First-principles data

Co9Si4B2 in I-42m by PBEsol+DMFT at 600 K with a fixed double counting, paramagnetic → energy gap from paramagnetic DMFT 0.0 eV, DMFT mass enhancement 1.46, linear specific-heat coefficient γ (DMFT, per f.u.) 53.4 mJ/(mol K²), largest single-axis instantaneous local moment from dynamical mean-field theory 1.40 μB, largest long-lived local moment of the paramagnet along a single axis from dynamical mean-field theory 0.24 μB
LiLa2MoO6 in P2_1/c, u: 7.0, double counting: following, bands: pbesol, kelvin: 600 by PBEsol+DMFT at 600 K with U = 7 eV, paramagnetic → energy gap from paramagnetic DMFT 0.0 eV, largest long-lived local moment of the paramagnet along a single axis from dynamical mean-field theory 0.86 μB, largest single-axis instantaneous local moment from dynamical mean-field theory 1.62 μB
VPdGe in Pnma, double counting: fixed, bands: pbesol, kelvin: 600 by PBEsol+DMFT at 600 K with a fixed double counting, paramagnetic → energy gap from paramagnetic DMFT 0.0 eV, DMFT mass enhancement 2.77, linear specific-heat coefficient γ (DMFT, per f.u.) 21.0 mJ/(mol K²), largest long-lived local moment of the paramagnet along a single axis from dynamical mean-field theory 1.51 μB, largest single-axis instantaneous local moment from dynamical mean-field theory 2.42 μB
TiVN2 in Pmmn by PBEsol+DMFT at 600 K, paramagnetic → energy gap from paramagnetic DMFT 0.0 eV
ScTa2Mo2Co10Zn5 in I4/mmm, double counting: fixed, bands: pbesol, kelvin: 600 by PBEsol+DMFT at 600 K with a fixed double counting, paramagnetic → energy gap from paramagnetic DMFT 0.0 eV, DMFT mass enhancement 1.63, linear specific-heat coefficient γ (DMFT, per f.u.) 105.2 mJ/(mol K²), largest long-lived local moment of the paramagnet along a single axis from dynamical mean-field theory 0.40 μB, largest single-axis instantaneous local moment from dynamical mean-field theory 1.75 μB
NiPd5Hg4 in P4/mmm, double counting: fixed, bands: pbesol, kelvin: 600 by PBEsol+DMFT at 600 K with a fixed double counting, paramagnetic → energy gap from paramagnetic DMFT 0.0 eV, largest long-lived local moment of the paramagnet along a single axis from dynamical mean-field theory 0.85 μB, largest single-axis instantaneous local moment from dynamical mean-field theory 1.07 μB
V2GeN in P6_3/mmc, double counting: fixed, bands: pbesol, kelvin: 600 by PBEsol+DMFT at 600 K with a fixed double counting, paramagnetic → energy gap from paramagnetic DMFT 0.0 eV, DMFT mass enhancement 1.34, linear specific-heat coefficient γ (DMFT, per f.u.) 13.3 mJ/(mol K²), largest long-lived local moment of the paramagnet along a single axis from dynamical mean-field theory 0.30 μB, largest single-axis instantaneous local moment from dynamical mean-field theory 1.85 μB [lab value: V2GeN (P63/mmc): band gap = 0 eV (metallic, no gap)]
Co4Ni in P2_13, double counting: fixed, bands: r2scan, kelvin: 600 by r²SCAN+DMFT at 600 K with a fixed double counting, paramagnetic → energy gap from paramagnetic DMFT 0.0 eV, largest long-lived local moment of the paramagnet along a single axis from dynamical mean-field theory 0.79 μB, largest single-axis instantaneous local moment from dynamical mean-field theory 1.60 μB
V3Mn2Fe in Cmmm by PBEsol+DMFT at 600 K with a fixed double counting, paramagnetic → energy gap from paramagnetic DMFT 0.0 eV, DMFT mass enhancement 1.80, linear specific-heat coefficient γ (DMFT, per f.u.) 29.8 mJ/(mol K²), largest single-axis instantaneous local moment from dynamical mean-field theory 2.01 μB, largest long-lived local moment of the paramagnet along a single axis from dynamical mean-field theory 0.88 μB
SrLa5Ni2N6 in P4/nmm by PBEsol+DMFT at 600 K with a fixed double counting, paramagnetic → energy gap from paramagnetic DMFT 0.0 eV, DMFT mass enhancement 2.17, linear specific-heat coefficient γ (DMFT, per f.u.) 53.5 mJ/(mol K²), largest single-axis instantaneous local moment from dynamical mean-field theory 1.10 μB, largest long-lived local moment of the paramagnet along a single axis from dynamical mean-field theory 0.50 μB
Nb5Co3 in P4/mmm, double counting: fixed, bands: pbesol, kelvin: 600 by PBEsol+DMFT at 600 K with a fixed double counting, paramagnetic → energy gap from paramagnetic DMFT 0.0 eV, DMFT mass enhancement 1.80, linear specific-heat coefficient γ (DMFT, per f.u.) 57.1 mJ/(mol K²), largest long-lived local moment of the paramagnet along a single axis from dynamical mean-field theory 0.78 μB, largest single-axis instantaneous local moment from dynamical mean-field theory 1.77 μB
Co2Ni4N in Cmmm, double counting: fixed, bands: r2scan, kelvin: 600 by r²SCAN+DMFT at 600 K with no U on the anions and a fixed double counting, paramagnetic → energy gap from paramagnetic DMFT 0.0 eV, largest single-axis instantaneous local moment from dynamical mean-field theory 1.74 μB
Ta2Mn3Cu in P63/mmc by PBEsol+DMFT at 600 K with a fixed double counting, paramagnetic → energy gap from paramagnetic DMFT 0.0 eV, DMFT mass enhancement 1.97, linear specific-heat coefficient γ (DMFT, per f.u.) 24.4 mJ/(mol K²), largest single-axis instantaneous local moment from dynamical mean-field theory 2.30 μB, largest long-lived local moment of the paramagnet along a single axis from dynamical mean-field theory 0.98 μB
FePd2Ag in P4/mmm, double counting: fixed, bands: r2scan, kelvin: 600 by r²SCAN+DMFT at 600 K with a fixed double counting, paramagnetic → energy gap from paramagnetic DMFT 0.0 eV, largest long-lived local moment of the paramagnet along a single axis from dynamical mean-field theory 2.99 μB, largest single-axis instantaneous local moment from dynamical mean-field theory 3.08 μB
ScMgCrH6 in F-43m, double counting: fixed, bands: r2scan, kelvin: 600 by r²SCAN+DMFT at 600 K with a fixed double counting, paramagnetic → energy gap from paramagnetic DMFT 0.0 eV, largest long-lived local moment of the paramagnet along a single axis from dynamical mean-field theory 0.99 μB, largest single-axis instantaneous local moment from dynamical mean-field theory 1.85 μB
cubic perovskite SrTcO3, j: 0.38, double counting: following, bands: pbesol, kelvin: 600 by PBEsol+DMFT at 600 K with J = 0.38 eV, paramagnetic → energy gap from paramagnetic DMFT 0.0 eV, largest long-lived local moment of the paramagnet along a single axis from dynamical mean-field theory 1.12 μB, largest single-axis instantaneous local moment from dynamical mean-field theory 1.95 μB
ZrTi2Cr3Ge3 in Amm2, double counting: fixed, bands: pbesol, kelvin: 600 by PBEsol+DMFT at 600 K with a fixed double counting, paramagnetic → energy gap from paramagnetic DMFT 0.0 eV, DMFT mass enhancement 3.28, linear specific-heat coefficient γ (DMFT, per f.u.) 146.0 mJ/(mol K²), long-time local moment from DMFT 2.00 μB, equal-time local moment from DMFT 2.79 μB
MnSn in P4/nmm, double counting: fixed, bands: r2scan, kelvin: 600 by r²SCAN+DMFT at 600 K with a fixed double counting, paramagnetic → energy gap from paramagnetic DMFT 0.0 eV, long-time local moment from DMFT 3.37 μB, largest single-axis instantaneous local moment from dynamical mean-field theory 3.55 μB
tetragonal Mn2B in I4/mcm by r²SCAN+DMFT at 600 K with a fixed double counting, paramagnetic → energy gap from paramagnetic DMFT 0.0 eV, largest single-axis instantaneous local moment from dynamical mean-field theory 2.01 μB, largest long-lived local moment of the paramagnet along a single axis from dynamical mean-field theory 0.44 μB [lab value: Mn2B (phase not stated): band gap = 0 eV (a metal, no gap)]
Ca3LaZrNb3O12 in Pc, double counting: following, bands: pbesol, kelvin: 600 by PBEsol+DMFT at 600 K, paramagnetic → energy gap from paramagnetic DMFT 0.0 eV, DMFT mass enhancement 2.03, linear specific-heat coefficient γ (DMFT, per f.u.) 48.7 mJ/(mol K²), largest long-lived local moment of the paramagnet along a single axis from dynamical mean-field theory 1.07 μB, largest single-axis instantaneous local moment from dynamical mean-field theory 1.79 μB
Ca3TiN3 in Cmcm, u: 6.5, double counting: fixed, bands: pbesol, kelvin: 600 by PBEsol+DMFT at 600 K with U = 6.5 eV and a fixed double counting, paramagnetic → energy gap from paramagnetic DMFT 0.0 eV, DMFT mass enhancement 1.62, linear specific-heat coefficient γ (DMFT, per f.u.) 5.3 mJ/(mol K²), largest long-lived local moment of the paramagnet along a single axis from dynamical mean-field theory 0.32 μB, largest single-axis instantaneous local moment from dynamical mean-field theory 1.51 μB
Ac2CoN2 in I4/mmm, j: 0.44, double counting: following, bands: r2scan, kelvin: 600 by r²SCAN+DMFT at 600 K with J = 0.44 eV, paramagnetic → energy gap from paramagnetic DMFT 0.0 eV, largest long-lived local moment of the paramagnet along a single axis from dynamical mean-field theory 0.79 μB, largest single-axis instantaneous local moment from dynamical mean-field theory 1.36 μB
Ca2HfCrC2N2 in P6_3/mmc, double counting: fixed, bands: r2scan, kelvin: 600 by r²SCAN+DMFT at 600 K with a fixed double counting, paramagnetic → energy gap from paramagnetic DMFT 0.0 eV, largest long-lived local moment of the paramagnet along a single axis from dynamical mean-field theory 0.66 μB, largest single-axis instantaneous local moment from dynamical mean-field theory 1.97 μB
Hf3ZrCrFeAl6 in Pm by PBEsol+DMFT at 600 K with a fixed double counting, paramagnetic → energy gap from paramagnetic DMFT 0.0 eV, equal-time local moment from DMFT 3.13 μB, long-time local moment from DMFT 2.60 μB